KLiUSe3 (Cmcm)
functional: r2SCAN+rVV10
magnitude of C_Q(Li): 0.042 MHz
highest pure quadrupole resonance frequency of lithium: 0.023 MHz

KAuO (I4/mmm)
functional: DFT (r2SCAN)
magnitude of C_Q(O): 7.22 MHz
highest pure quadrupole resonance frequency of oxygen: 2.13 MHz

Sr3Pd4Ga4 (I-43m)
functional: DFT (r2SCAN)
magnitude of C_Q(Pd): 22.9 MHz
highest pure quadrupole resonance frequency of palladium: 6.86 MHz
V_zz at the Ga nucleus: -8.29 ×10²¹ V/m²
(V_xx − V_yy)/V_zz at the Ga site: 0.00
magnitude of C_Q(Ga): 34.3 MHz
highest pure quadrupole resonance frequency of gallium: 17.1 MHz

Cs2KNpO5 (Immm)
functional: DFT (r2SCAN)
magnitude of C_Q(K): 3.92 MHz
highest pure quadrupole resonance frequency of potassium: 1.96 MHz
V_zz at the Np nucleus: -46.4 ×10²¹ V/m²
(V_xx − V_yy)/V_zz at the Np site: 0.11

LiNbO3 (P4mm)
functional: DFT (r2SCAN)
magnitude of C_Q(Nb): 28.3 MHz
highest pure quadrupole resonance frequency of niobium: 4.72 MHz
measured: LiNbO3 (R3c): quadrupole coupling 22.02 MHz (for Nb, for ⁹³Nb)

Sc4Ir3Ga (P4/mmm)
functional: DFT (r2SCAN)
magnitude of C_Q(Ga): 0.454 MHz
highest pure quadrupole resonance frequency of gallium: 0.227 MHz

ScPt2B (P6222)
functional: DFT (r2SCAN)
magnitude of C_Q(B): 1.17 MHz
highest pure quadrupole resonance frequency of boron: 0.587 MHz

LaCo2Al9 (P6/mmm)
functional: DFT (r2SCAN)
magnitude of C_Q(Co): 30.6 MHz
highest pure quadrupole resonance frequency of cobalt: 6.57 MHz

BaSrAuGeSi2 (Fmmm)
functional: DFT (r2SCAN)
magnitude of C_Q(Sr): 13.4 MHz
highest pure quadrupole resonance frequency of strontium: 2.22 MHz
V_zz at the Ge nucleus: 4.82 ×10²¹ V/m²
magnitude of C_Q(Ge): 22.8 MHz
highest pure quadrupole resonance frequency of germanium: 3.78 MHz

Ba(NH3)(BH4)2 (Pnma)
functional: DFT (r2SCAN)
magnitude of C_Q(N): 3.61 MHz
highest pure quadrupole resonance frequency of nitrogen: 2.73 MHz

LiGeSbF6 (P3)
functional: r2SCAN+rVV10
magnitude of C_Q(Ge): 81.3 MHz
highest pure quadrupole resonance frequency of germanium: 13.6 MHz
V_zz at the Sb nucleus: -37.7 ×10²¹ V/m²
(V_xx − V_yy)/V_zz at the Sb site: 0.00
magnitude of C_Q(Sb): 495 MHz
highest pure quadrupole resonance frequency of antimony: 148 MHz

Sc2PdZn (P4/mmm)
functional: DFT (r2SCAN)
magnitude of C_Q(Pd): 52.8 MHz
highest pure quadrupole resonance frequency of palladium: 15.8 MHz
V_zz at the Zn nucleus: -1.26 ×10²¹ V/m²
(V_xx − V_yy)/V_zz at the Zn site: 0.00
magnitude of C_Q(Zn): 3.72 MHz
highest pure quadrupole resonance frequency of zinc: 1.11 MHz

EuCo2Al9 (P6/mmm)
functional: DFT (r2SCAN)
magnitude of C_Q(Co): 27.4 MHz
highest pure quadrupole resonance frequency of cobalt: 5.86 MHz

Ca4MgPd3 (I4/mcm)
functional: DFT (r2SCAN)
magnitude of C_Q(Mg): 1.62 MHz
highest pure quadrupole resonance frequency of magnesium: 0.486 MHz

Ruddlesden-Popper SrSm2Al2O7
functional: DFT (r2SCAN)
magnitude of C_Q(Al): 5.71 MHz
highest pure quadrupole resonance frequency of aluminum: 1.71 MHz

La2Pd2Sb (P4/mbm)
functional: DFT (r2SCAN)
magnitude of C_Q(Pd): 210 MHz
highest pure quadrupole resonance frequency of palladium: 62.4 MHz
V_zz at the Sb nucleus: -21.7 ×10²¹ V/m²
(V_xx − V_yy)/V_zz at the Sb site: 0.00
magnitude of C_Q(Sb): 284 MHz
highest pure quadrupole resonance frequency of antimony: 85.3 MHz

Ba2GdNpO6 (Fm-3m)
functional: r2SCAN+U
magnitude of C_Q(Gd): 64.7 MHz
highest pure quadrupole resonance frequency of gadolinium: 32.4 MHz
V_zz at the O nucleus: -1.16 ×10²¹ V/m²
(V_xx − V_yy)/V_zz at the O site: 0.61
magnitude of C_Q(O): 0.719 MHz
highest pure quadrupole resonance frequency of oxygen: 0.203 MHz

SrEuNiO2Br2 (I4mm)
functional: r2SCAN+U
magnitude of C_Q(Eu): 168 MHz
highest pure quadrupole resonance frequency of europium: 48.1 MHz
V_zz at the Ni nucleus: 13.2 ×10²¹ V/m²
(V_xx − V_yy)/V_zz at the Ni site: 0.15
magnitude of C_Q(Ni): 51.8 MHz
highest pure quadrupole resonance frequency of nickel: 26.0 MHz

K2NaCu2Cl6 (C2/m)
functional: r2SCAN+U+rVV10
magnitude of C_Q(Na): 1.28 MHz
highest pure quadrupole resonance frequency of sodium: 0.712 MHz
V_zz at the Cu nucleus: -3.63 ×10²¹ V/m²
(V_xx − V_yy)/V_zz at the Cu site: 0.34
magnitude of C_Q(Cu): 19.3 MHz
highest pure quadrupole resonance frequency of copper: 9.84 MHz

La2CoPtO6 (P21/c)
functional: r2SCAN+U
magnitude of C_Q(Co): 90.4 MHz
highest pure quadrupole resonance frequency of cobalt: 19.2 MHz

LaPdAsO (P4/nmm)
functional: DFT (r2SCAN)
magnitude of C_Q(As): 20.5 MHz
highest pure quadrupole resonance frequency of arsenic: 10.2 MHz
V_zz at the O nucleus: 0.53 ×10²¹ V/m²
(V_xx − V_yy)/V_zz at the O site: 0.00
magnitude of C_Q(O): 0.327 MHz
highest pure quadrupole resonance frequency of oxygen: 0.098 MHz

K3In3SnS8 (R-3m)
functional: r2SCAN+rVV10
magnitude of C_Q(In): 35.9 MHz
highest pure quadrupole resonance frequency of indium: 5.87 MHz
V_zz at the Sn nucleus: 1.46 ×10²¹ V/m²
(V_xx − V_yy)/V_zz at the Sn site: 0.00

ZrGeSi (Cmcm)
functional: DFT (r2SCAN)
magnitude of C_Q(Ge): 58.1 MHz
highest pure quadrupole resonance frequency of germanium: 9.68 MHz
V_zz at the Si nucleus: 3.00 ×10²¹ V/m²
(V_xx − V_yy)/V_zz at the Si site: 0.68

ordered Ba0.75Sr0.25Br2 (I4/mmm)
functional: r2SCAN+rVV10
magnitude of C_Q(Br): 14.2 MHz
highest pure quadrupole resonance frequency of bromine: 7.14 MHz

AuAlS2 (P2/c)
functional: DFT (r2SCAN)
magnitude of C_Q(S): 11.5 MHz
highest pure quadrupole resonance frequency of sulfur: 5.76 MHz

Rb2BaNb2O7 (C2/m)
functional: DFT (r2SCAN)
magnitude of C_Q(Ba): 13.8 MHz
highest pure quadrupole resonance frequency of barium: 6.91 MHz
V_zz at the Nb nucleus: -8.49 ×10²¹ V/m²
(V_xx − V_yy)/V_zz at the Nb site: 0.09
magnitude of C_Q(Nb): 65.7 MHz
highest pure quadrupole resonance frequency of niobium: 10.9 MHz

Ba2PuO2(AsO4)2 (C2/m)
functional: r2SCAN+U
magnitude of C_Q(As): 48.7 MHz
highest pure quadrupole resonance frequency of arsenic: 27.8 MHz

Sr2Rh4GeBi3 (P-4m2)
functional: DFT (r2SCAN)
magnitude of C_Q(Ge): 36.0 MHz
highest pure quadrupole resonance frequency of germanium: 6.01 MHz

TaCoAu (I4mm)
functional: DFT (r2SCAN)
magnitude of C_Q(Co): 69.0 MHz
highest pure quadrupole resonance frequency of cobalt: 14.7 MHz

BiOTeSe2 (P4/nmm)
functional: DFT (r2SCAN)
magnitude of C_Q(O): 1.14 MHz
highest pure quadrupole resonance frequency of oxygen: 0.342 MHz
V_zz at the Te nucleus: 27.7 ×10²¹ V/m²
(V_xx − V_yy)/V_zz at the Te site: 0.00

La2NiScO6 (P21/c)
functional: r2SCAN+U
magnitude of C_Q(Ni): 22.7 MHz
highest pure quadrupole resonance frequency of nickel: 11.4 MHz
V_zz at the Sc nucleus: -2.37 ×10²¹ V/m²
(V_xx − V_yy)/V_zz at the Sc site: 0.50
magnitude of C_Q(Sc): 12.6 MHz
highest pure quadrupole resonance frequency of scandium: 2.63 MHz

NaIn(SeO3)2 (Pnma)
functional: DFT (r2SCAN)
magnitude of C_Q(In): 50.9 MHz
highest pure quadrupole resonance frequency of indium: 8.24 MHz